Computed values

Calculations on NbZr2CN2 in P3m1 with PET-OMAD-S (machine-learned potential) yield an elastic constant C44 of 184.5 GPa, a Poisson's ratio (Hill average) of 0.254, a longitudinal speed of sound in a polycrystal of 7.658 km/s, a transverse speed of sound in a polycrystal of 4.400 km/s and an elastic Debye temperature of 642.9 K.
With DFT (PBEsol), we obtain for xenotime-type lutetium orthophosphate an elastic constant C44 of 81.56 GPa, a Poisson's ratio (Hill average) of 0.301, a longitudinal speed of sound in a polycrystal of 6.231 km/s, a transverse speed of sound in a polycrystal of 3.325 km/s and an elastic Debye temperature of 490.6 K. When it is measured, the C44 is 84.6 GPa (Brillouin scattering), the Poisson's ratio is 0.31 (Hill average of elastic constants measured by Brillouin scattering), the longitudinal speed of sound is 6.4 km/s (as a Hill average, from the elastic constants), the transverse speed of sound is 3.35 km/s (as a Hill average, from the elastic constants) and the Debye temperature is 495 K (as a Hill average, from the elastic constants).
With DFT (PBE), we obtain for rock-salt ZrC in Fm-3m an elastic constant C44 of 153.6 GPa, a Poisson's ratio (Hill average) of 0.205, a longitudinal speed of sound in a polycrystal of 8.190 km/s, a transverse speed of sound in a polycrystal of 4.988 km/s and an elastic Debye temperature of 696.8 K. Experiment gives it a C44 of 159.3 GPa (cubic, single crystal, 298 K), a Poisson's ratio of 0.19 (cubic), a longitudinal speed of sound of 8.24 km/s (298 K) and a Debye temperature of 617 K (NaCl type, 298 K, diffraction, X-ray Debye-Waller factors).
Calculations on tetragonal strontium tungsten oxide with PET-OMAD-S (machine-learned potential) yield an elastic constant C44 of 29.98 GPa, a Poisson's ratio (Hill average) of 0.310, a longitudinal speed of sound in a polycrystal of 4.131 km/s, a transverse speed of sound in a polycrystal of 2.169 km/s and an elastic Debye temperature of 296.7 K.
Calculations on trigonal GeSi in P-3m1 with DFT (PBEsol) yield an elastic constant C44 of 42.61 GPa, a Poisson's ratio (Hill average) of 0.233, a Vickers hardness (empirical estimate) of 7.942 GPa, a longitudinal speed of sound in a polycrystal of 6.199 km/s, a transverse speed of sound in a polycrystal of 3.657 km/s and an elastic Debye temperature of 435.4 K.
With PET-MAD-S 1.6 (machine-learned potential), we obtain for rhombohedral MoWHfC2 in R3m an elastic constant C44 of 148.6 GPa, a Poisson's ratio (Hill average) of 0.272, a longitudinal speed of sound in a polycrystal of 5.721 km/s, a transverse speed of sound in a polycrystal of 3.203 km/s and an elastic Debye temperature of 457.7 K.
With DFT (PBEsol), we obtain for rocksalt scandium monosulphide an elastic constant C44 of 34.78 GPa, a Drude plasma energy (mean over directions) of 6.810 eV, a resistivity times mean free path, ρλ (mean over directions) of 8.401 10⁻¹⁶ Ω m², a Poisson's ratio (Hill average) of 0.275, a longitudinal speed of sound in a polycrystal of 7.096 km/s and a transverse speed of sound in a polycrystal of 3.951 km/s.
With DFT (PBEsol), we obtain for LaZn in Pm-3m (at 6 GPa) an elastic constant C44 of 50.47 GPa, a Poisson's ratio (Hill average) of 0.332, a longitudinal speed of sound in a polycrystal of 3.920 km/s, a transverse speed of sound in a polycrystal of 1.965 km/s and an elastic Debye temperature of 231.3 K.
With DFT (PBEsol), we obtain for TaNbMo2 in Fm-3m an elastic constant C44 of 73.02 GPa, a Drude plasma energy (mean over directions) of 8.250 eV, a resistivity times mean free path, ρλ (mean over directions) of 6.517 10⁻¹⁶ Ω m², a Poisson's ratio (Hill average) of 0.332, a longitudinal speed of sound in a polycrystal of 5.526 km/s and a transverse speed of sound in a polycrystal of 2.771 km/s.
Calculations on trigonal AlAsNY in P3m1 with MACE-MPA-0 (machine-learned potential) yield an elastic constant C44 of 7.94 GPa, a Poisson's ratio (Hill average) of 0.402, a longitudinal speed of sound in a polycrystal of 4.990 km/s, a transverse speed of sound in a polycrystal of 2.017 km/s and an elastic Debye temperature of 247.7 K.
Calculations on cubic RuV$_{2}$W in Fm-3m with DFT (PBE) yield an elastic constant C44 of 100.5 GPa, a Poisson's ratio (Hill average) of 0.299, a longitudinal speed of sound in a polycrystal of 5.958 km/s, a transverse speed of sound in a polycrystal of 3.192 km/s and an elastic Debye temperature of 439.1 K.
With PET-OMAD-S (machine-learned potential), we obtain for YAlN2 in R3m an elastic constant C44 of 21.18 GPa and a Poisson's ratio (Hill average) of 0.360.
With PET-OMAD-S (machine-learned potential), we obtain for nickeline (nickel monoarsenide) (under 4 GPa) an elastic constant C44 of 61.02 GPa, a Poisson's ratio (Hill average) of 0.369, a longitudinal speed of sound in a polycrystal of 5.197 km/s, a transverse speed of sound in a polycrystal of 2.367 km/s and an elastic Debye temperature of 332.8 K.
With PET-OMAD-S (machine-learned potential), we obtain for chalcopyrite AlGaP$_{2}$ an elastic constant C44 of 57.23 GPa, a Poisson's ratio (Hill average) of 0.270, a Vickers hardness (empirical estimate) of 6.607 GPa, a longitudinal speed of sound in a polycrystal of 6.543 km/s, a transverse speed of sound in a polycrystal of 3.672 km/s and an elastic Debye temperature of 446.0 K.
Calculations on bct elemental tin in I4/mmm with DFT (PBEsol) yield an elastic constant C44 of 23.76 GPa, a Drude plasma energy (mean over directions) of 11.34 eV, a Drude plasma energy (in the basal plane) of 11.46 eV, a Drude plasma energy (along c) of 11.11 eV, a resistivity times mean free path, ρλ (mean over directions) of 6.121 10⁻¹⁶ Ω m² and a resistivity times mean free path, ρλ (in the basal plane) of 5.970 10⁻¹⁶ Ω m².
Calculations on cubic gold in Fm-3m with DFT-LDA yield an elastic constant C44 of 39.62 GPa, a Drude plasma energy (mean over directions) of 8.985 eV, a resistivity times mean free path, ρλ (mean over directions) of 8.309 10⁻¹⁶ Ω m², a Poisson's ratio (Hill average) of 0.434, a longitudinal speed of sound in a polycrystal of 3.433 km/s and a transverse speed of sound in a polycrystal of 1.171 km/s. When it is measured, the C44 is 42 GPa (fcc, 298 K), the plasma energy is 8.89 eV (Drude fit to optical data), the Poisson's ratio is 0.42 (hard drawn), the longitudinal speed of sound is 3.24 km/s (approximate) and the transverse speed of sound is 1.2 km/s (293 K, hard drawn).